{"compound": "SnHg2SiP4", "space_group": "I-4, no. 82", "method": "an optimally tuned hybrid with spin-orbit coupling", "calculated bandgap energy [eV]": 1.03}
{"compound": "AlYSc2N4", "space_group": "P4mm, no. 99", "method": "PBEsol", "calculated bandgap energy [eV]": 0.00}
{"compound": "RhCa2P", "space_group": "R3m, no. 160", "method": "HSE06", "calculated bandgap energy [eV]": 0.00}
{"compound": "Zn6Cu4PdNi", "space_group": "I4/mmm, no. 139", "method": "HISS", "calculated bandgap energy [eV]": 0.00}
{"compound": "InNb8Sb", "space_group": "R-3m, no. 166", "method": "r²SCAN", "calculated bandgap energy [eV]": 0.00}
{"compound": "C2H8Cl3CuN", "space_group": "C2/c, no. 15", "method": "r²SCAN+rVV10", "calculated bandgap energy [eV]": 1.20}
{"compound": "NpRb2Br2Cl4", "space_group": "I4/mmm, no. 139", "method": "r²SCAN+rVV10", "calculated bandgap energy [eV]": 1.87}
{"compound": "GaDyTl2I6", "space_group": "R3, no. 146", "method": "r²SCAN+rVV10", "remark": "4f levels left out", "calculated bandgap energy [eV]": 2.74}
{"compound": "W2NiPt", "space_group": "Pmmm", "method": "HSE06", "calculated bandgap energy [eV]": 0.00}
{"compound": "Ba3UVS6", "space_group": "R-3c", "method": "HSE06", "calculated bandgap energy [eV]": 2.03}
{"compound": "PdAgF6", "space_group": "P-1, no. 2", "method": "HSE06", "calculated bandgap energy [eV]": 2.33}
{"compound": "RaZrAs2O8", "space_group": "C2/m, no. 12", "method": "HSE06", "calculated bandgap energy [eV]": 5.84}
{"compound": "Cr2BaK2O8", "space_group": "R-3m, no. 166", "method": "HSE06", "calculated bandgap energy [eV]": 4.39}
{"compound": "V2O3F3", "space_group": "P1, no. 1", "method": "HSE06", "calculated bandgap energy [eV]": 2.93}
{"compound": "SnIn2Te4", "space_group": "I-4, no. 82", "method": "HSE06", "calculated bandgap energy [eV]": 0.70}
{"compound": "Be7ZnCd24O32", "space_group": "Cm, no. 8", "method": "HSE06", "calculated bandgap energy [eV]": 1.78}
{"compound": "CoRb2F4", "space_group": "I4/mmm, no. 139", "method": "r²SCAN+U", "calculated bandgap energy [eV]": 3.90}
{"compound": "K2ZnGeBr6", "space_group": "R3", "method": "HSE06", "calculated bandgap energy [eV]": 3.53}
{"compound": "SrCuIrO6", "space_group": "C2", "method": "HSE06", "calculated bandgap energy [eV]": 1.67}
{"compound": "C11H16O8", "space_group": "P21", "method": "HSE06", "calculated bandgap energy [eV]": 4.20}
{"compound": "GaS", "space_group": "R-3m", "method": "HSE06", "calculated bandgap energy [eV]": 2.41, "lab value": "GaS (3-layer polytype, R-3m): band gap 2.55 eV (film, room-temperature photoluminescence)"}
{"compound": "PtFe4Zr", "space_group": "F-43m, no. 216", "method": "r²SCAN", "calculated bandgap energy [eV]": 0.00}
{"compound": "Cs2UBr2F4", "space_group": "Immm", "method": "HSE06", "calculated bandgap energy [eV]": 3.73}
{"compound": "SrTlCl3", "space_group": "Cmcm, no. 63", "method": "rev-vdW-DF2", "calculated bandgap energy [eV]": 3.90}
{"compound": "TiZnCu2Te4", "space_group": "I-42m, no. 121", "method": "HSE06+D3", "calculated bandgap energy [eV]": 1.06}
{"compound": "ZrMn5Y4O15", "space_group": "P1, no. 1", "method": "HSE06", "calculated bandgap energy [eV]": 1.41}
{"compound": "AgCeTeS", "space_group": "R-3m, no. 166", "method": "HSE06", "calculated bandgap energy [eV]": 2.24}
{"compound": "TaMg2Li3O6", "space_group": "C2/m, no. 12", "method": "HSE06", "calculated bandgap energy [eV]": 5.97}
{"compound": "CaRbCsBr4", "space_group": "I4mm, no. 107", "method": "LDA", "calculated bandgap energy [eV]": 4.13}
{"compound": "Fr2CdFeC6N6", "space_group": "Fm-3m, no. 225", "method": "HSE06", "calculated bandgap energy [eV]": 5.45}
{"compound": "CoNb2B2", "space_group": "P4/mbm, no. 127", "method": "r²SCAN", "calculated bandgap energy [eV]": 0.00}
{"compound": "CaVO3", "space_group": "Pnma", "method": "r²SCAN+U", "calculated bandgap energy [eV]": 1.56}